First-principles data

| crystal | space group | case | functional | remark | theoretical band gap [eV] | lab value |
|---|---|---|---|---|---|---|
| Pb₂FeC₆N₆ | P-3, no. 147 | isolated sheet, 1-layer slab | HSE06 | - | 4.72 | - |
| CuAuAl2Te4 | I-42m | - | DD-r²SCANH with spin-orbit coupling | - | 1.23 | - |
| NiSnP₂O₈ | P2₁/m, no. 11 | - | HSE06 | - | 4.57 | - |
| double perovskite TaScBa₂O₆ | - | - | HSE06 | - | 4.66 | band gap 4.66 eV (powder, diffuse reflectance) |
| La₂SrO₄ | Fd-3m, no. 227 | - | r2SCAN | - | 4.25 | - |
| RuPSe | P2₁/c, no. 14 | - | HSE06 | - | 0.95 | - |
| ZrHfS₃Te | Pm, no. 6 | isolated sheet, 1-layer slab | TM | doubtful: the gap is so narrow that the bands may be crossed or inverted | 0.14 | - |
| Ni₂LaMgSi₂ | P-3m1, no. 164 | - | HSE06 | - | 0.00 | - |